Calculated properties

Crystal; Space group; Case; measured; Functional; Result
BGaNP; P3m1; +3.6% (0001) biaxial strain; -; DFT (PBEsol); cell volume per atom 12.5 Å^3/atom
BaPdSi3; I4mm; -; -; r2SCAN meta-GGA; "crystallographic density Dx 5.46 g/cm3; formation energy ΔEcp relative to the most competing phases 28 meV/atom; cohesive energy 4.53 eV atom⁻¹; DOS at the Fermi level 0.35 per eV per atom"
CsI3Rb2; P-3m1; -; -; DFT-LDA; "polycrystalline shear modulus in the Voigt-Reuss-Hill approximation 9.96 GPa; VRH Young's modulus 25.15 GPa; Γ-point frequency of the computational cell's topmost phonon branch 81.46 cm^-1; mixing enthalpy with respect to Pm-3m CsI and Pm-3m RbI 4.054 meV/atom; isotropic Poisson ratio (VRH) 0.262; speed of sound (longitudinal, polycrystalline) 2.572 km s⁻¹"
CSi; P3m1; under an applied pressure of 5 GPa; CSi (α, wurtzite, P63mc) at ambient pressure: electron mass 0.6 m_e; mBJ; electron effective mass m* 0.39 m₀
CeZrRe4; P-3m1; (10-10) surface; -; DFT (PBE); surface energy per unit area 2.24 J/m^2
C54 NbSi2; Fddd; -; NbSi2 (P6222): band gap 0 eV (a metal, no gap); DFT (PBEsol); computed band gap 0.00 eV
β-Ge3N4; P63/m; -; -; HSE06 hybrid DFT; computed band gap 3.70 eV
Hg5Cl4; C2/m; -; -; r2SCAN+rVV10; "crystallographic density Dx 7.94 g/cm3; formation energy ΔEcp relative to the most competing phases 13 meV/atom; cohesive energy 1.64 eV atom⁻¹"
K2HgSiSe4; I-42m; -; -; r2SCAN+rVV10; net magnetization 0.00 Bohr magnetons per atom
BaSe4SiSr; P2_1; -; -; r2SCAN+rVV10; "crystallographic density Dx 4.67 g/cm3; cohesive energy 4.51 eV atom⁻¹"
β-H2NiO2; -; two-dimensional (2D) nanosheet, layer count 4; -; DFT-LDA; cleavage energy Ecl 1.07 J/m^2
HfTe4Ti; P-3m1; -; -; DFT-LDA; density of states within about 0.4 eV of the Fermi energy 0.407 states/eV per atom
F6Hg2LaMo; Fm-3m; -; -; r2SCAN+U; "maximum local magnetic moment 1.79 μ_B; volume magnetization μ0M 0.00 T; energy gain of the FM state over the most stable alternative spin configuration -1 meV per magnetic atom"
Ca2NBr; R-3m; -; -; r2SCAN meta-GGA; computed Kane energy parameter of the lowest vertical band-to-band transition 0.46 eV
MgHfF6; R-3; -; -; r2SCAN meta-GGA; cell volume per atom 15.1 Å^3/atom
ClEu2P; R-3m; -; -; r2SCAN meta-GGA; "crystallographic density Dx 5.65 g/cm3; formation energy ΔEcp relative to the most competing phases -44 meV/atom; cohesive energy 4.21 eV atom⁻¹; DOS at the Fermi level 0.36 per eV per atom"